First-principles data

r2SCAN meta-GGA predicts that SrMg(CO3)2 [R32] has an enthalpy of formation of -2.30 eV atom⁻¹.

r²SCAN+rVV10 predicts that As2O2S [Pmn21] has a ρ of 3.81 g cm⁻³, a decomposition energy (negative if stable) of 59 meV atom⁻¹ and a cohesive energy of 3.84 eV atom⁻¹.

DFT-LDA gives chalcopyrite TlCuS$_{2}$ (remark: doubtful: it includes the strain energy of another functional's geometry) an enthalpy of formation of -0.31 eV atom⁻¹. In the lab, it shows a formation enthalpy of -98.61 kJ/mol (298 K, EMF with liquid electrolyte).

r²SCAN+U predicts that CaNiF5 [P-1] has a mean atomic volume of 13.6 A^3/atom.